Simulation summary

r2SCAN0 predicts that Cu2ZnSiS4 (space group Pmn21) (+3% uniaxial strain along [010]) has a computed lowest direct band-gap energy E_dir of 3.720 eV. When unstrained Cu2ZnSiS4 (wurtz-stannite, Pmn21) is measured, the smallest direct gap is 3.32 eV (300 K).
TPSS gives monoclinic Sn3Ge4SeTe6 (space group C2/m) a computed lowest direct band-gap energy E_dir of 0.278 eV.
SCAN0 predicts that SnGe3O6 (space group R3) (at 0.5 GPa) has a computed lowest direct band-gap energy E_dir of 5.251 eV.
WC predicts that trigonal TlLaHgBr6 (space group P312) (at 1 GPa) has a computed lowest direct band-gap energy E_dir of 1.941 eV.
TASK gives Mg2Hg2SSeTe2 (space group Cmm2) (on the lattice of Cd2Hg2SSeTe2) a computed lowest direct band-gap energy E_dir of 1.308 eV.
HSE predicts that monoclinic RbCsAg3AuAs2 (space group Cm) has a computed lowest direct band-gap energy E_dir of 1.324 eV and a hole effective mass mh* harmonically averaged over directions of 0.462 m0.
PBEsol+D3(BJ) predicts that antifluorite lithium telluride (space group Fm-3m) (-1% biaxial strain in the (001) plane) has a computed lowest direct band-gap energy E_dir of 3.379 eV.
GW (G0W0@HSE06) predicts that AgAlSe2 (space group P-4m2) has a computed lowest direct band-gap energy E_dir of 2.185 eV. Measurements on AgAlSe2 (I-42d) find a band gap of 2.7 eV (powder, diffuse reflectance).
rev-vdW-DF2 predicts that monoclinic HfZrSeS5 (space group Pm) has a computed lowest direct band-gap energy E_dir of 1.028 eV.
MS0 gives rhombohedral Ga4Sb3As7 (space group R3) (remark: doubtful: the gap is so narrow that the bands may be crossed or inverted) a computed lowest direct band-gap energy E_dir of 0.170 eV.
r²SCAN predicts that rhombohedral In6BSb7 (space group R3) has a computed lowest direct band-gap energy E_dir of 0.159 eV.
HSE gives alpha-tin monosulfide (-2% biaxial strain in the (100) plane) a computed lowest direct band-gap energy E_dir of 1.627 eV. Experiment gives unstrained SnS (orthorhombic alpha, Pnma) a smallest direct gap of 1.5 eV.
HISS predicts that trigonal SnBi4Se7 (space group P-3m1) has a computed lowest direct band-gap energy E_dir of 0.872 eV.
HSE gives cubic K3NaNb4O12 (space group Im-3m) a computed lowest direct band-gap energy E_dir of 2.873 eV.
HSE predicts that orthorhombic SrGe4Se2S3 (space group Immm) has a computed lowest direct band-gap energy E_dir of 1.036 eV.
HISS+SOC gives trigonal Sn2GeSi5 (space group P3m1) (remark: doubtful) a computed lowest direct band-gap energy E_dir of 0.431 eV.
LAK predicts that tetragonal BaInGaTe4 (space group P-42m) has a computed lowest direct band-gap energy E_dir of 1.225 eV.
DD-r2SCANH gives monoclinic RbLiCd3O4 (space group Cm) (+1% uniaxial strain along [010]) a computed lowest direct band-gap energy E_dir of 2.868 eV.
DFT-LDA predicts that orthorhombic Ba2ScNbO6 (space group Amm2) (-4.5% biaxial strain in the (010) plane) has a computed lowest direct band-gap energy E_dir of 0.910 eV.
HISS gives orthorhombic Cd8SeTe7 (space group Pmm2) a computed lowest direct band-gap energy E_dir of 1.760 eV and a hole effective mass mh* harmonically averaged over directions of 0.244 m0.
evGW0@r2SCAN gives hexagonal W2MoSe6 (space group P-6m2) (-0.75% biaxial strain in the (0001) plane) a computed lowest direct band-gap energy E_dir of 2.135 eV.
r2SCANh predicts that tetragonal Sr2AlBiO6 (space group I4/m) has a computed lowest direct band-gap energy E_dir of 2.237 eV.
HSE predicts that monoclinic InAl3P2As2 (010) (space group Cm) (10.0 Å film) has a computed lowest direct band-gap energy E_dir of 1.919 eV.
HSE gives zinc-blende CdSe (space group F-43m) (+2.25% uniaxial strain along [111]) a computed lowest direct band-gap energy E_dir of 1.416 eV, a hole effective mass mh* harmonically averaged over directions of 0.269 m0, an E(ε) − E(0) of 2.738 meV/atom and a uniaxial normal stress (compression negative) of 1.421 GPa. In experiments on unstrained CdSe (P63mc), the hole mass is 0.6 m_e (density-of-states). In experiments on unstrained CdSe (zincblende, F-43m), the band gap is 1.7 eV (300 K).
TM predicts that hexagonal BaCaNH (space group P63mc) (+2.4% uniaxial strain along [0001], other dimensions held) has a computed lowest direct band-gap energy E_dir of 1.685 eV.
HISS predicts that monoclinic MgHgS2 (010) (space group Cm) (3.8 Å film) has a computed lowest direct band-gap energy E_dir of 3.498 eV.
HSE gives ZnAl2SnN4 (space group I-4) a computed lowest direct band-gap energy E_dir of 3.028 eV and a hole effective mass mh* harmonically averaged over directions of 0.646 m0.
rVV10 gives orthorhombic oxygen (O) (space group Cmcm) (started as Cmcm) a computed lowest direct band-gap energy E_dir of 0.927 eV.
HISS predicts that orthorhombic MgCd2Se3 (space group Cmc21) has a computed lowest direct band-gap energy E_dir of 2.675 eV.
HSE06+D3 predicts that CSe2 (space group P42/mnm) (at 4 GPa) has a computed lowest direct band-gap energy E_dir of 2.292 eV.
HSE12s gives hexagonal CsHgNO3Cl2 (space group P63/mmc) (+1% biaxial strain in the (10-10) plane, other dimensions held) a computed lowest direct band-gap energy E_dir of 5.265 eV. Experimentally, unstrained CsHgNO3Cl2 (P63/mmc) has a band gap of 3.1 eV.
DFT-LDA gives monoclinic Tl2PdHgCl6 (space group C2/m) a computed lowest direct band-gap energy E_dir of 1.426 eV.